UNiGa (P-62m): calculated and measured properties

Debye temperature: lab: 290 K (single crystal, calorimetric, specific heat) | calculated: DFT-PBEsol 265.5 K; SevenNet-l3i5 (machine-learned potential) 197 K
Lattice constant c: lab: 4.022 Å; 4.022 Å (Fe2P type, 298 K); 4.012 Å (Fe2P type, 298 K) | calculated: DFT-PBEsol 4.062 Å
Net moment: lab: 0.433 μB (saturation moment per atom, single crystal, along c) | calculated: DFT (LDA) 0.54 μB/atom; GAM 0.832 μB/atom; DFT-PBEsol 0.582 μB/atom; DFT (r2SCAN) 0 μB/atom; PBEsol+SOC 0.519 μB/atom